Simulation summary

HfTi2Ge2 (space group P4/mbm) / mBEEF / density of states within about 0.4 eV of the Fermi level: 0.724 states/eV per atom
YScRu2 (space group Fm-3m), 99Ru Mössbauer effect / r2SCAN / isomer shift against Ru metal (Ru): -0.18 mm/s / quadrupole coupling (Ru): 0.00 mm/s
CuInGa4Te8 (space group P-42m), at 600 K / r²SCAN+rVV10 / frequency below which heat is carried (50%): 32 cm-1 / frequency below which heat is carried (90%): 64 cm-1
an amorphous solid of 15.0% Ga, 20.0% Ge, 65.0% Se by atoms / r²SCAN+rVV10 (remark: a learned potential made the glass; this method failed its lab check; its conductivities tend to be low) / Allen-Feldman thermal conductivity (600 K): 0.177 W/(m K)
Ca2Pt2In (space group C2/c) / r2SCAN / theoretical band gap: 0.00 eV
NiRhCu2 (space group C2/m) / r2SCAN / interband ε2 (3 eV): 12 / interband ε2 (5 eV): 5.1
Cs2VCl3F (space group Immm) / r²SCAN+U+rVV10 / volume: 27.3 Å³ per atom
HfTi5 (space group Immm) / r2SCAN / states at the Fermi level: 0.64 per eV per atom
CdZn3S2Se2 (space group Pm) / HSE06 / lattice constant a: 6.556 Å / lattice constant b: 4.000 Å / lattice constant c: 6.979 Å
Pd2NiSn4 (space group R-3m) / HSE06 / formation energy: -0.42 eV per atom
AgAlGeO4 (space group I-4) / r²SCAN shifted to the HSE06 gap / refractive index at long wavelengths: 1.70 / electronic permittivity: 2.89 / refractive index at 589 nm: 1.72 / birefringence at long wavelengths: 0.008 / birefringence at 589 nm: 0.009 / Abbe number: 42
Sc2Ti2O7 (space group C2/m), negative charge carriers (e⁻) / HSE06 with spin–orbit coupling / Seebeck coefficient at 300 K (doping 1e+18 per cm³): -721 μV/K / Seebeck coefficient at 300 K (doping 1e+19 per cm³): -523 μV/K / Seebeck coefficient at 300 K (doping 1e+20 per cm³): -328 μV/K / Seebeck coefficient at 300 K (doping 1e+21 per cm³): -153 μV/K
iron(III) metaphosphate (space group P212121) / HSE06 / theoretical band gap: 4.42 eV
V3W3Al2 (space group R32) / r²SCAN with spin–orbit coupling / orbital moments (spins along c, W): -0.004 μB / orbital moments (spins along a, W): -0.006 μB
cristobalite-type phosphorus oxynitride (space group I212121) / r2SCAN / density: 2.73 g/cm³ / energy above competing phases: -57 meV/atom / cohesive energy: 4.94 eV/atom
zirconium disulfide (space group P63mc) / r²SCAN+rVV10 / theoretical least direct gap: 1.83 eV
Sr2CaO3 (space group P-3m1), Ca vacancy, in the growth that favours it most / r²SCAN with HSE06 band edges / formation energy with Fermi level at valence band top (charge +1): 3.64 eV / formation energy with Fermi level at valence band top (charge -1): 4.27 eV / formation energy with Fermi level at valence band top (charge -2): 5.70 eV
ScPd4Ga3 (space group R3) / revTPSS / volume: 15.1 Å³ per atom
cubic nitrogen dioxide (space group Im-3) / LDA (remark: without LO-TO splitting) / highest zone-center phonon frequency: 1877 cm⁻¹ [observed: highest zone-centre phonon = 1724 cm⁻¹ (Raman)]
RaUO3 (space group Imma) / r²SCAN+U / mean Bader charge (Ra): 1.60 e / mean Bader charge (U): 2.52 e / mean Bader charge (O): -1.37 e
NiSnBr6 (space group P-31c) / r²SCAN+U+rVV10 / theoretical least direct gap: 2.30 eV / theoretical band gap with spin-orbit coupling: 2.19 eV
Sn6NbOF15 (space group Cc) / r2SCAN / theoretical least direct gap: 3.12 eV / theoretical band gap with spin-orbit coupling: 3.12 eV
CrFeB8 (space group P21/c) / r2SCAN / largest atomic moment: 0.82 μB / magnetisation: 0.00 T / size of the spin polarisation at Fermi level: 0.00 % / lead of parallel spins over the best other order: -14 meV per magnetic atom
Sc5Zr3N8 (space group R-3m) / r2SCAN / resistivity times mean free path along worst axis: 12.8 ×10⁻¹⁶ Ω m²
NaSrAs (space group P-62m), bands: r2scan, direction: fastest, kelvin: 300, field: 100, length: 50 / Monte Carlo on r²SCAN's valleys / maximum drift velocity of electrons: 1.17 10⁷ cm/s / field at which electrons reach 90% of their maximum velocity: 30 kV/cm / field at the electrons' peak velocity: 40 kV/cm / fall of the electrons' velocity between the field of its maximum and twice that field: 28 % / drift velocity of electrons at 100 kV/cm: 0.74 10⁷ cm/s / mean energy of electrons at 100 kV/cm: 0.540 eV
NaLaMgTeO6 (space group P21/m), negative charge carriers (e⁻) / r²SCAN with spin–orbit coupling / Seebeck coefficient at 600 K (doping 1e+18 per cm³): -504 μV/K / Seebeck coefficient at 600 K (doping 1e+19 per cm³): -308 μV/K / Seebeck coefficient at 600 K (doping 1e+20 per cm³): -133 μV/K
Ca6Ge2O (space group Fm-3m), p-type transport / r²SCAN with spin–orbit coupling (remark: The undoped crystal's own electrons and holes change the coefficient by 10 μV/K or more up to 10¹⁹ per cm³ at 600 K and up to 10²⁰ at 900 K, and the second set's often at heavier doping and lower temperature too. Those values, of which some even have their sign reversed, hang on the gap, and on giving electrons and holes the same relaxation time. r2SCAN usually makes a gap too narrow. HSE06 gives these bands a gap of 0.79 eV) / Seebeck coefficient at 300 K (doping 1e+18 per cm³): 706 μV/K / Seebeck coefficient at 300 K (doping 1e+19 per cm³): 508 μV/K / Seebeck coefficient at 300 K (doping 1e+20 per cm³): 313 μV/K / Seebeck coefficient at 300 K (doping 1e+21 per cm³): 133 μV/K
zinc pyroarsenate (space group C2/c) / HSE06 / theoretical smallest direct gap: 4.177 eV
InAl2PSb2 (space group Imm2) / rSCAN (remark: doubtful: it includes the strain energy of another functional's geometry) / formation energy: -0.37 eV per atom
Mg3InGaO6 (space group R3m), at 600 K / r2SCAN / median free path (heat carriers): 20 nm / median speed (heat carriers): 3.4 km/s / median lifetime (heat carriers): 6.1 ps
GaSn2Sb (space group I-42d) / r²SCAN+rVV10 / density: 5.59 g/cm³ / energy above competing phases: 82 meV/atom / cohesive energy: 3.21 eV/atom / states at Fermi level: 0.01 per eV per atom
Ca3Pt4Si4 (011) surface (space group Immm), top layer half a layer of Ca, then Ca and Pt / r2SCAN / outer atoms move out from slab middle (Ca): -0.13 Å